{"compound": "Pt5PdMg4", "space_group": "Pmmm", "method": "r2SCAN meta-GGA", "resistivity × MFP, worst axis [×10⁻¹⁶ Ω m²]": 20.3}
{"compound": "Sr6YRh(BO3)6", "space_group": "R-3", "system": "electrons", "method": "HSE06 + SOC", "remark": "The electrons are so heavy that they may hop rather than move in bands, which the calculation assumes", "thermoelectric power at 300 K and a carrier density of 1e+18 cm⁻³ [uV/K]": -733, "thermoelectric power at 300 K and a carrier density of 1e+19 cm⁻³ [uV/K]": -535, "thermoelectric power at 300 K and a carrier density of 1e+20 cm⁻³ [uV/K]": -339, "thermoelectric power at 300 K and a carrier density of 1e+21 cm⁻³ [uV/K]": -152}
{"compound": "ScBa2O3F", "space_group": "I4mm", "system": "F on the O site, Wyckoff 2a (0, 0, 0.48), at the chemical potential limit that most favors the defect", "method": "r2SCAN with HSE06 band edges", "defect formation energy at the valence band maximum (q = +1) [eV]": -3.28, "defect formation energy at the valence band maximum (q = -1) [eV]": 5.92}
{"compound": "RhSr3Ge3", "space_group": "Cmcm", "method": "r2SCAN meta-GGA", "formation energy [eV/atom]": -0.63}
{"compound": "hexagonal BN(0001) on top of face-centered cubic Al(111)", "method": "r2SCAN+rVV10", "remark": "this method missed its lab check", "static relative permittivity of the film normal to the interface": 3.27}
{"compound": "BaAl(BO3)F2", "space_group": "P-62c", "method": "r2SCAN meta-GGA", "remark": "signs depend on the cell's orientation", "SHG coefficient d11 [pm/V]": 1.00}
{"compound": "Dy2B4C", "space_group": "Immm", "method": "r2SCAN meta-GGA", "free-carrier plasma energy without interband screening [eV]": 4.45, "minimum unscreened ħω_p over polarizations [eV]": 3.73, "lowest volume plasmon energy Ep [eV]": 18.58, "negative of the ratio of the real to the imaginary part of the permittivity at 633 nm": 0.17, "opaque-surface solar absorptance α_sol [%]": 49, "T_lum (film thickness 10 nm) [%]": 42}
{"compound": "SbAsTe3", "space_group": "P21/m", "system": "keeping the BiAsTe3 lattice", "method": "DFT (PBEsol)", "theoretical lowest direct band-gap energy E_dir [eV]": 0.500}
{"compound": "Nb6TaTi8", "space_group": "R-3", "method": "r2SCAN meta-GGA", "B0 [GPa]": 128}
{"compound": "RbYS4", "space_group": "P4/nbm", "method": "r2SCAN meta-GGA", "elastic constant C11 [GPa]": 91.2, "elastic constant C12 [GPa]": 52.1, "elastic constant C13 [GPa]": 16.0, "elastic constant C33 [GPa]": 70.5, "elastic constant C44 [GPa]": 16.1, "elastic constant C66 [GPa]": 60.0}
{"compound": "W3Mo3Ta2", "space_group": "Pmmm", "system": "1/1 SL", "method": "r2SCAN meta-GGA", "ρ [g/cm³]": 15.38, "⟨dNN⟩ [Å]": 2.761, "cell parameter a [Å]": 4.509, "unit cell dimension b [Å]": 4.509, "c-axis length [Å]": 6.379, "average bond length from Mo to its 8 closest atoms [Å]": 2.761}
{"compound": "CuNi2Zr2", "space_group": "Immm", "method": "r2SCAN meta-GGA", "remark": "metallic, and in good metals electrons carry most of the heat", "Pugh's ductility index (B/G)": 3.06, "longitudinal speed of sound [km/s]": 5.32, "shear wave velocity [km/s]": 2.54, "average acoustic velocity [km/s]": 2.85, "T_Debye [K]": 341, "minimum lattice thermal conductivity κ_min [W/m-K]": 0.93}
{"compound": "YPt5Al2", "space_group": "I4/mmm", "system": "(001) surface, ending in 2 Pt over 2 Al and, on the other side, ending in YPt over 2 Pt", "method": "r2SCAN meta-GGA", "average surface energy [J/m2]": 1.66, "half the trace of the mean surface stress tensor (tensile positive) [N/m]": 3.5}
{"compound": "Zn3Ag", "space_group": "Pm-3m", "method": "r2SCAN meta-GGA", "average volume per atom [Å3/atom]": 14.8}
{"compound": "Lu3O4Br", "space_group": "Cmcm", "method": "r2SCAN meta-GGA", "conduction-band effective mass [mₑ]": 0.38}
{"compound": "Bi2RuO6", "space_group": "P42/mnm", "system": "at 300 K", "method": "r2SCAN meta-GGA", "frequency at 50% cumulative lattice thermal conductivity for 100 nm grains [cm-1]": 63, "frequency at 90% cumulative lattice thermal conductivity for 100 nm grains [cm-1]": 211}
{"compound": "SrCaMnF6", "space_group": "P312", "method": "r2SCAN+U", "ΘCW [K]": -0.050}
{"compound": "hexagonal ZnS(10-10) [4H polytype] on orthorhombic K2Se3(110)", "method": "r2SCAN+rVV10 with HSE06 band edges", "valence band offset Ev(film) − Ev(substrate) [eV]": -1.15, "conduction band offset Ec(film) − Ec(substrate) [eV]": 0.81}
{"compound": "PbAt2", "system": "two-dimensional crystal, bilayer, 0° twist, At atop Pb", "method": "HISS+SOC", "theoretical bandgap energy [eV]": 1.18}
{"compound": "monolayer WSSe (Se side down) on Nb(110)", "method": "r2SCAN+rVV10 with HSE06 band edges", "remark": "this method failed a lab check: a barrier's change between two contacts, against spectra", "Schottky barrier height for electrons [eV]": 0.877, "Schottky barrier height for holes [eV]": 1.05}
{"compound": "luzonite-type Ga3InN4", "system": "N-site vacancy, equilibrated with the crystal's decomposition phases", "method": "r2SCAN with HSE06 band edges", "defect formation enthalpy with the Fermi energy at midgap [eV]": 1.36}
{"compound": "SnGa4Pd3Ca2", "space_group": "P-4m2", "method": "r2SCAN meta-GGA", "nearest-neighbour bond length d(Pd–Ga) [Å]": 2.46, "nearest-neighbour bond length d(Ga–Sn) [Å]": 2.70, "nearest-neighbour bond length d(Ca–Ga) [Å]": 3.22}
{"compound": "Li6V2OF11", "space_group": "P1", "method": "r2SCAN+U shifted to the HSE06 gap", "refractive index for 589 nm light polarised at an angle of 33° to the b-axis": 1.53, "real part of the refractive index at 589 nm with the electric field 5° off the a axis": 1.54, "refractive index at 589 nm at 36° to the c axis": 1.98}
{"compound": "orthorhombic iridium monosilicide", "experimental value": "formation enthalpy -128.8 kJ/mol (powder, high-temperature direct synthesis calorimetry)", "method": "OFR2", "formation energy [eV/atom]": -0.67}